| crystal | symmetry | theory | result | experiment |
|---|---|---|---|---|
| VWMo | I4mm | PBEsol + SOC | intraband plasma frequency Ωp 6.8 eV; square root of the mean-square Fermi velocity 0.79 ×10⁶ m/s; DOS at EF summed over both spin channels 0.41 per eV per atom; λ 0.18; transport EPC parameter 0.18; median phonon energy weighted by α_tr²F(ω)/ω 27 meV | - |
| Ti4GaN2 | Cmcm | DFT (r2SCAN) | intraband plasma frequency Ωp 3.1 eV; square root of the mean-square Fermi velocity 0.31 ×10⁶ m/s; ω_log 30 meV; α²F(ω)/ω-weighted RMS phonon energy 38 meV; λ⟨ω²⟩ 450 meV²; median phonon energy weighted by α²F(ω)/ω 30 meV | - |
| CaNi2As2 | I4/mmm | DFT (r2SCAN) | intraband plasma frequency Ωp 4.9 eV; square root of the mean-square Fermi velocity 0.58 ×10⁶ m/s; ω_log 9.2 meV; α²F(ω)/ω-weighted RMS phonon energy 14 meV; λ⟨ω²⟩ 110 meV²; median phonon energy weighted by α²F(ω)/ω 8.5 meV | plasma energy 4.34 eV (single crystal, in the basal plane, 300 K, ab-plane reflectance) |
| HfGeTe | P4/nmm | DFT (r2SCAN) | intraband plasma frequency Ωp 3.7 eV; square root of the mean-square Fermi velocity 0.79 ×10⁶ m/s; DOS at EF summed over both spin channels 0.20 per eV per atom; λ 0.18; transport EPC parameter 0.20; median phonon energy weighted by α_tr²F(ω)/ω 19 meV | - |
| Mg14ZnIn | P4/mmm | DFT (r2SCAN) | intraband plasma frequency Ωp 7.3 eV; square root of the mean-square Fermi velocity 1.06 ×10⁶ m/s; ω_log 16 meV; α²F(ω)/ω-weighted RMS phonon energy 20 meV; λ⟨ω²⟩ 140 meV²; median phonon energy weighted by α²F(ω)/ω 18 meV | - |
| Sr2Mg3Pd2 | C2/m | DFT (r2SCAN) | intraband plasma frequency Ωp 4.2 eV; square root of the mean-square Fermi velocity 0.57 ×10⁶ m/s; DOS at EF summed over both spin channels 0.53 per eV per atom; λ 0.27; transport EPC parameter 0.26; median phonon energy weighted by α_tr²F(ω)/ω 11 meV | - |
| La3Ni2B2N3 | I4/mmm | DFT (r2SCAN) | intraband plasma frequency Ωp 4.2 eV; square root of the mean-square Fermi velocity 0.53 ×10⁶ m/s; ω_log 27 meV; α²F(ω)/ω-weighted RMS phonon energy 37 meV; λ⟨ω²⟩ 650 meV²; median phonon energy weighted by α²F(ω)/ω 24 meV | - |
| C14 CeOs2 | P6_3/mmc | PBEsol + SOC | ħω_p,a 2.2 eV; c-axis plasma frequency 3.2 eV | - |
| SrPd3Ag2 | P6/mmm | DFT (r2SCAN) | ħω_p,a 4.1 eV; c-axis plasma frequency 4.8 eV | - |
| Ti4Ge3Si | P2_1/m | DFT (r2SCAN) | intraband plasma frequency Ωp 2.0 eV; square root of the mean-square Fermi velocity 0.35 ×10⁶ m/s; DOS at EF summed over both spin channels 0.20 per eV per atom; λ 0.11; transport EPC parameter 0.12; median phonon energy weighted by α_tr²F(ω)/ω 26 meV | - |
| LuNi2B2C | I4/mmm | DFT (r2SCAN) | ħω_p,a 4.9 eV; c-axis plasma frequency 4.7 eV | plasma energy 3.3 eV (in the basal plane, infrared reflectance), plasma energy 4 eV (single crystal) |
| Nb7As4 | C2/m | DFT (PBEsol) | intraband plasma frequency Ωp 2.5 eV; square root of the mean-square Fermi velocity 0.26 ×10⁶ m/s; DOS at EF summed over both spin channels 0.58 per eV per atom; λ 0.58; transport EPC parameter 0.58; median phonon energy weighted by α_tr²F(ω)/ω 16 meV | - |